indium(I) bromide (110) covered by zinc tin phosphide (110); r2SCAN+rVV10; work of interfacial separation: 0.693 J/m2; shortest interatomic distance across the interface: 2.54 Å; dipole potential step across the interface: 1.12 eV
rhombohedral BP [R-3m], T/K = 300; r2SCAN meta-GGA; a-axis lattice thermal conductivity: 380 W/mK; lattice thermal conductivity along the b axis: 380 W/mK; c-axis phonon thermal conductivity k_ph: 320 W/mK; vs expt.: BP (F-43m): thermal conductivity 350 W/(m K) (300 K), thermal conductivity 540 W/(m K)